Computed values

tetragonal ZrO2, [100] axis strained uniaxially by +1% | TM | mean atomic volume 11.4 Å3/atom; vs measured: unstrained ZrO2 (P42/nmc): volume = 11.16 Å³/atom (diffraction)